We ran HSE06 on a neutral Te vacancy (6-fold site) in a sheet of Sb2Te3 (under -2% of biaxial strain in its plane, 45-atom cell) (remark: doubtful) and found that its net spin moment of the cell is 0.000 μB.
We ran HSE06 on LiZn5SiP9 (Pnma) and found that its calculated least direct gap is 0.75 eV.
When orthorhombic Co₃MnCa₂Si₄ (#21) (double counting: fixed, kelvin: 600) is calculated with PBEsol+DMFT at 600 K with a fixed double counting, the magnetic ions' share of the states at the poorer edge of the gap by DMFT, taken as 0 if there is no gap or a wide band sets it is 0.0 %.
We ran PBE on tetragonal plutonium (#139) and found that its largest atomic moment is 4.65 μB, its magnetisation is 0.00 T, its size of the spin polarisation at Fermi level is 0.0 % and its lead of parallel spins over the best other order is -196.7 meV per magnetic atom.
When tetragonal Ru₂TaTi (#123) is calculated with PET-OMat-S (machine-learned potential), the shear modulus (Hill average) is 73.70 GPa, the Young's modulus (Hill average) is 199.4 GPa, the elastic constant C11 is 327.3 GPa, the elastic constant C12 is 153.7 GPa, the elastic constant C13 is 194.4 GPa and the elastic constant C33 is 288.6 GPa.
When CaZnF4 (I41/a) is calculated with r²SCAN with independent particles and HSE06's gap, the electronic permittivity by independent particles is 2.17, the Abbe number is 96.6, the spread of the onset of absorption between polarisations is 0.24 eV, the limiting solar efficiency of a film 500 nm thick is 0.0 % and the absorption coefficient at 589 nm is 0.00 per μm.
When sudburyite (palladium antimonide) is calculated with r2SCAN, the net magnetic moment is 0.00 μB/atom.
When AgHg4 (Im-3m) is calculated with r2SCAN, the density is 11.05 g/cm³, the cohesive energy is 0.88 eV/atom and the states at Fermi level is 0.29 per eV per atom.
We ran r²SCAN+rVV10 on hexagonal LiKTe (#194) and found that its volume is 30.5 Å³/atom. When LiKTe (P4/nmm) is measured, the volume is 30.12 Å³/atom (diffraction).
When tetragonal CrCsBrCl₂ (#127) is calculated with r²SCAN+U+rVV10, the largest atomic moment is 3.48 μB, the magnetisation is 0.34 T and the lead of parallel spins over the best other order is 14 meV per magnetic atom.
When a sheet of NbS2 (two layers, turned 180°, S over Nb) is calculated with r2SCAN, the density of states within about 0.2 eV of the Fermi level is 0.625 states/eV per atom.
We ran G₀W₀@r²SCAN on rhombohedral BTO (#160) and found that its calculated excess of the least direct gap over the band gap by G0W0, before the exciton is 0.40 eV.
When trigonal MgY₄Si₃ (#162) is calculated with r2SCAN, the formation energy is -0.67 eV/atom.
When LiPt (P-6m2) is calculated with r2SCAN, the phonon-limited resistivity at 300 K is 4.3 μΩ cm.
We ran HSE06 on cubic CaOHF (#198) and found that its calculated band gap is 7.38 eV.
We ran r²SCAN+rVV10 on Hf2BCl2 (P63/mmc) and found that its volume is 19.1 Å³/atom.
When a sheet of NbMoSe4 (Cm) (1 layer) is calculated with r²SCAN+D3(BJ), the formation energy is -0.76 eV/atom.
When c-boron nitride is calculated with PET-OMAD-S (machine-learned potential) (remark: without LO-TO splitting), the highest zone-center phonon frequency is 1026 cm-1. Experiment gives it a highest zone-centre phonon of 1055 cm⁻¹ (zinc blende, UV Raman).
We ran PET-MAD-S 1.6 (machine-learned potential) on LiF (Fm-3m) (+1% uniaxial strain along [001]) and found that its mean lattice thermal conductivity at 300 K is 12.82 W/(m K), its lattice thermal conductivity across the c axis at 300 K is 13.12 W/(m K), its lattice thermal conductivity along the c axis at 300 K is 12.21 W/(m K) and its mean lattice thermal conductivity at 300 K with a single isotope of each element is 12.90 W/(m K). As measured, unstrained LiF (Fm-3m) has a thermal conductivity of 14.2 W/(m K) (295 K, experimental value quoted from Sirdeshmukh's Alkali Halides handbook), a thermal conductivity of 11.3 W/(m K) (300 K) and a thermal conductivity of 0.113 W/(cm K) (single crystal, at 273 or 293 K).
We ran r2SCAN on NiB (Cmcm) (-3.6% biaxial strain in the (100) plane, other dimensions held) and found that its calculated band gap is 0.00 eV. In the lab, unstrained NiB (Cmcm) shows a band gap of 0 eV (metallic, no gap).
When rhombohedral Fe₃Ca₂Sr₃O₁₂ (#146) is calculated with r²SCAN+U (remark: the magnetic order is undecided), the net magnetic moment is 0.60 μB/atom.
When LiBH4 (F-43m) is calculated with r2SCAN, the net magnetic moment is 0.00 μB/atom.
We ran RPBE against the same mixture on triclinic K₃Na₃NO₂Br₅ (#1) (compare: mixture) and found that its energy in RPBE above the mixture of its competing phases is 24 meV per atom.
We ran rev-vdW-DF2 on a two-dimensional (2D) nanosheet of GeSb₂Se₄ (two layers, parallel, Se over a deeper Se) and found that its density of states within about 0.2 eV of the Fermi level is 0.119 states/eV per atom.
We ran MACE-MPA-0 (machine-learned potential) on orthorhombic Cd₅S₄Se (#71) and found that its lowest optical phonon at the zone centre (negative if imaginary) is 33.19 cm⁻¹.
When tetragonal Pd₂CaAs₂ (#139) (-4.5% biaxial strain in the (001) plane) is calculated with PBEsol, the lowest optical phonon at the zone centre (negative if imaginary) is 65.78 cm⁻¹.
When orthorhombic AuBiO₂ (#63) is calculated with r2SCAN, the calculated band gap is 0.61 eV.
We ran PBE+D3(BJ) on a two-dimensional (2D) nanosheet of monoclinic Mo₃S₄Se₂ (#8) (2 layers) and found that its cleavage energy is 0.53 J/m2.
We ran r2SCAN on orthorhombic PtSrP₂ (#63) and found that its formation energy is -1.01 eV/atom.
When orthorhombic lead nickelate (#62) is calculated with r²SCAN+U, the density is 9.22 g/cm³ and the energy above competing phases is 16 meV/atom.
We ran optB88-vdW on rhombohedral ZnCdSe₂ (#160) and found that its volume is 26.8 Å³/atom.
When YAlSi (P63/mmc) is calculated with r2SCAN, the density is 3.95 g/cm³, the energy above competing phases is 32 meV/atom, the cohesive energy is 4.76 eV/atom and the states at Fermi level is 0.17 per eV per atom.